DFT-r2SCAN gives Mg2CrRh3 (space group Cmmm) an average volume per atom of 14 Å³/atom.

r2SCAN+U+rVV10 gives RbKMnI₄ (space group P2₁/m, no. 11) an average volume per atom of 43 Å³/atom.

DFT-r2SCAN predicts that monoclinic Cu₂SiS₃ has an average volume per atom of 17 Å³/atom.

DFT-r2SCAN gives SrRuF₆ (space group P1̄, no. 2) an average volume per atom of 13 Å³/atom.

r2SCAN+U predicts that fresnoite-type Rb₂V₃O₈ has an average volume per atom of 17 Å³/atom.

SevenNet-0 (machine-learned potential) gives Ba₂SrSc₄O₉ (space group R3̄m, no. 166) an average volume per atom of 15 Å³/atom.

DFT-PBEsol gives RhSb2 (space group P21/c) (+1.2% uniaxial strain along [100]) an average volume per atom of 22 Å³/atom. In experiments on unstrained RhSb2 (P21/c), the volume is 21.58 Å³/atom (diffraction).

r2SCAN-L predicts that Na2SiSeO6 (space group R3) (+2.25% biaxial strain in the (11-20) plane) has an average volume per atom of 11 Å³/atom.

r2SCAN+rVV10 predicts that Ge₃SiTe₅ (space group R3̄m, no. 166) has an average volume per atom of 29 Å³/atom.

DFT-r2SCAN gives Y₈FeAg₂ (space group C2/m, no. 12) an average volume per atom of 28 Å³/atom.

DFT-r2SCAN gives Ag3BO3 (space group R32) an average volume per atom of 13 Å³/atom. In the lab, Ag3BO3 (R32) shows a volume of 13.59 Å³/atom (diffraction).

DFT-HSE06 predicts that BaAuAgSn₂ (space group F222, no. 22) has an average volume per atom of 27 Å³/atom.